{"compound": "Sb2O5", "space_group": "C2/c", "method": "r2SCAN+rVV10, corrected for spin-orbit coupling", "formation energy per atom [eV per atom]": -1.5, "observed": "formation enthalpy -971.9 kJ/mol, or -1.439 eV/atom (298 K)"}
{"compound": "RbLa2CuS4", "space_group": "Cmcm", "method": "r2SCAN+rVV10", "VBM-referenced center of mass of the occupied Cu 3d partial DOS [eV]": -1.50, "3p orbital population per S atom (occupied states)": 4.8, "VBM-referenced center of mass of the occupied S 3p partial DOS [eV]": -2.47}
{"compound": "(010) Mg2Ti5C2N5 surface", "space_group": "Immm, No. 71", "method": "r²SCAN", "surface formation energy [J m-2]": 1.4}
{"compound": "C20H16Br2CuN8S2", "space_group": "P-1, No. 2", "method": "r2SCAN+rVV10", "closest C–H contact distance [Å]": 1.08, "closest C–N contact distance [Å]": 1.30, "nearest-neighbour C–C distance [Å]": 1.39, "closest C–S contact distance [Å]": 1.71, "closest Cu–N contact distance [Å]": 1.97, "closest Cu–Br contact distance [Å]": 2.41}
{"compound": "gamma′-Ni3Al", "space_group": "Pm-3m, No. 221", "method": "PBEsol+SOC", "D(E) averaged from about 0.2 eV below to about 0.2 eV above E_F [states/eV per atom]": 0.925, "largest local spin magnetic moment μ_spin [Bohr magnetons]": 0.237, "maximum on-site orbital magnetic moment (absolute value) [Bohr magnetons]": 0.015, "observed": "ordered moment 0.075 μB (cubic Cu3Au type (L1_2), for Ni, magnetisation)"}
{"compound": "Sr2OS", "space_group": "R-3m, No. 166", "system": "fixed Ba2OS cell", "method": "DD-RSH-CAM", "calculated direct band gap [eV]": 4.100}
{"compound": "C19H16ClRh", "space_group": "C2", "method": "HSE", "calculated band-gap energy [eV]": 3.1}
{"compound": "Ba7B4Se13", "space_group": "C2/c, No. 15", "method": "r2SCAN+rVV10", "effective mass of holes at an angle of 2° to [101] [m₀]": 4.9, "hole mass along the b-axis [m₀]": 8.3, "effective mass of holes at an angle of 2° to [10−1] [m₀]": 8.8}
{"compound": "Ag2BeSnS4", "space_group": "I-42m", "method": "r²SCAN", "formation energy per atom [eV per atom]": -0.5}
{"compound": "Mg4Ga2Al", "space_group": "P-1", "method": "r²SCAN", "density of states at the Fermi energy [per eV per atom]": 0.35}
{"compound": "YScO2Se", "space_group": "P2_1/m, No. 11", "system": "vacancy on the Y sublattice", "method": "r2SCAN with HSE06 band edges", "remark": "further charges may be stable", "(+1/-1) defect level above the top of the valence band [eV]": 0.54, "(+1/-1) defect level below the bottom of the conduction band [eV]": 2.71, "(-2/-3) defect level above the top of the valence band [eV]": 0.93, "(-2/-3) defect level below the bottom of the conduction band [eV]": 2.31}
{"compound": "CsZnBiF6 (cesium zinc bismuth fluoride)", "space_group": "P312, No. 149", "system": "(10-10)-plane biaxial strain: -1%", "method": "rev-vdW-DF2", "calculated direct band gap [eV]": 4.655}